Q: What unit cell volume has been measured for YBaCuFeO5 (layered perovskite, P4mm, 9 atoms per cell, single crystal, 450 K, single-crystal neutron diffraction)?
A: 115.8 Å³, or 12.86 Å³ per atom.

Q: What unit cell volume has been measured for Sr4Cr3O9 (P3, Z = 3, diffraction)?
A: 630.8 Å³, or 13.14 Å³ per atom.